HSE06 predicts that calcium squarate (space group I41/amd) has a calculated least direct gap of 5.50 eV and a calculated band gap with spin-orbit coupling of 5.43 eV.
r²SCAN shifted to the HSE06 gap gives Nb2O3 (space group R-3) a calculated onset above band gap of 0.13 eV, an onset of direct absorption at 10 per μm of 0.77 eV, a direct absorption at 589 nm of 22 per μm and an efficiency of an ideal solar cell 0.5 μm thick by direct absorption of 13.2 %.
As measured, Ti2Ga (P63/mmc) has a volume of 16.15 Å³/atom (diffraction). PET-OMAD-S (machine-learned potential) gives Ti2Ga (space group P63/mmc) a volume of 15.5 Å³ per atom.
HSE06 gives Ba2YMnS5 (space group Cmc21) a calculated band gap of 0.90 eV.
r²SCAN predicts that Ho2O2S (space group P-3m1) has a mean phonon frequency (Ho) of 140 cm-1, a mean phonon frequency (O) of 429 cm-1 and a mean phonon frequency (S) of 249 cm-1.
r²SCAN+rVV10 gives C12H8O2 (space group P21/c) an elastic constant (C11) of 20.3 GPa, an elastic constant (C12) of 6.7 GPa, an elastic constant (C13) of 11.1 GPa, an elastic constant (C22) of 28.8 GPa, an elastic constant (C23) of 14.0 GPa and an elastic constant (C33) of 33.8 GPa.
r²SCAN+rVV10 predicts that Sr2NiCu (space group P63/mmc) (remark: metallic, and in good metals electrons carry most of the heat) has a bulk over shear modulus of 2.55, a longitudinal sound speed of 3.17 km/s, a transverse sound speed of 1.61 km/s, a mean sound speed of 1.80 km/s, a Debye temperature of 174 K and a minimum lattice thermal conductivity of 0.37 W/(m K).
r²SCAN + SOC predicts that Ti2MnFePt2Ga2 (space group P-4m2) has a magnetic anisotropy constant of -2.50 MJ/m³, a magnetic anisotropy energy of -0.90 meV per magnetic atom and a spin magnetisation of 0.19 T.
PBEsol gives Ti3Mg2 (space group R-3m) a net moment of 0.39 μB per atom.
r²SCAN+U gives K2Mn(SeO4)2·2H2O (space group P-1) an elastic constant (C44) of 14.5 GPa, an elastic constant (C55) of 13.8 GPa, an elastic constant (C66) of 20.7 GPa, an elastic constant (C14) of 8.8 GPa, an elastic constant (C15) of -0.5 GPa and an elastic constant (C16) of -7.0 GPa.
MACE-MPA-0+D3(BJ) (machine-learned potential) gives Cd3Hg2Se5 (space group I-4m2) a lowest optical phonon at the zone centre (negative if imaginary) of 11.22 cm⁻¹.
r²SCAN+rVV10 gives C10H6Br4Cl2CoN2 (space group P-4b2) an energy above hull of 264 meV/atom, a cohesive energy of 4.66 eV/atom and a density of 2.89 g/cm³.
r²SCAN predicts that CrTi2NbN4 (space group Cmmm) has a calculated band gap of 0.00 eV.
r²SCAN + SOC gives AgAl3As2Te2 (space group P-4m2) (remark: The undoped crystal's own electrons and holes change the coefficient by 10 μV/K or more up to 10¹⁸ per cm³ at 900 K, and the second set's often at heavier doping and lower temperature too. Those values hang on the gap, and on giving electrons and holes the same relaxation time. r2SCAN usually makes a gap too narrow. HSE06 gives these bands a gap of 1.46 eV) a undoped Seebeck coefficient (a, 600 K) of -224 μV/K, a undoped Seebeck coefficient (a, 900 K) of -147 μV/K and a undoped Seebeck coefficient (c, 900 K) of -315 μV/K.
r²SCAN gives Ba3CuIn (space group C2/m) a magnetisation of 0.012 T and a spin polarisation at Fermi level of -49 %.
r²SCAN gives MgPt5Ge (space group P4/mmm) a mean Bader charge (Mg) of 1.67 e, a mean Bader charge (Pt) of -0.49 e and a mean Bader charge (Ge) of 0.79 e.
r²SCAN+rVV10 predicts that a neutral Te vacancy in Mg3TeSe2 (space group Cc) (Te-rich) has a defect formation energy of 3.86 eV.
r²SCAN gives TaRu7 (space group P-6m2) a states at Fermi level with spin-orbit coupling of 1.01 per eV per atom and a cohesive energy with spin-orbit coupling of 6.38 eV/atom.
PBEsol gives SrAuCdGe2 (space group I-4m2) a volume of 21.7 Å³ per atom.
HSE06 predicts that Pt-site Au (Au_Pt) (site 1 of 3) in Na3Pt10Si5 (space group R32) (1 in 20) has a density of states within about 0.4 eV of the Fermi level of 0.230 states/eV per atom.
r²SCAN+U predicts that TlCeIn2Cl6 (space group R3) has a mean Bader charge (Tl) of 0.77 e, a mean Bader charge (Ce) of 2.09 e, a mean Bader charge (In) of 0.81 e and a mean Bader charge (Cl) of -0.75 e.
r²SCANh predicts that lanthanum tantalum oxynitride (space group Fmmm) (remark: without LO-TO splitting) has a top optical phonon of 927 cm⁻¹.
r²SCAN predicts that the (100) surface plane of Mg2CdZn2S5 (space group Cmc21) has a surface energy of 0.48 J/m².
r²SCAN+rVV10 predicts that Ba4Ge3S9Cl2 (space group P63) has an energy of formation of -1.63 eV per atom.
r²SCAN predicts that La2Pd2Sb (space group P4/mbm) has a wavelength (dip in reflectance) of 510 nm and a reflectance (dip in reflectance) of 40 %.
B3PW91 predicts that In5PSb4 (space group I-4) has a calculated band gap of 0.62 eV.
HSE06 gives the (10-10) surface plane of Ti3Co2Au3 (space group P-62m) (17.6 Å film) a calculated band gap of 0.00 eV.
r²SCAN+U gives Bi2MgMnO6 (space group R3) (at 300 K) a median free path (heat carriers) of 60 nm, a median speed (heat carriers) of 2.6 km/s and a median lifetime (heat carriers) of 21 ps.
r²SCAN predicts that Rh5Ir (space group Cmmm) (remark: metallic, and in good metals electrons carry most of the heat) has a bulk over shear modulus of 1.71, a longitudinal sound speed of 6.11 km/s, a transverse sound speed of 3.50 km/s, a mean sound speed of 3.89 km/s, a Debye temperature of 483 K and a minimum lattice thermal conductivity of 1.3 W/(m K).
r²SCAN gives InZrTe (space group P4/nmm) a mean interband ε2 from 800 to 2500 nm of 16.
r²SCAN predicts that LaNi2P4 (space group I4/mmm) has an absorption of a small sphere in water (400 to 700 nm) of 14 μm²/μm³ and an absorption of a small sphere in water (700 to 1350 nm) of 5.5 μm²/μm³.
r²SCAN+rVV10 gives PdSiTe3 (space group C2/m) a band centre from the valence band top (filled shells, Te 5p) of -2.79 eV.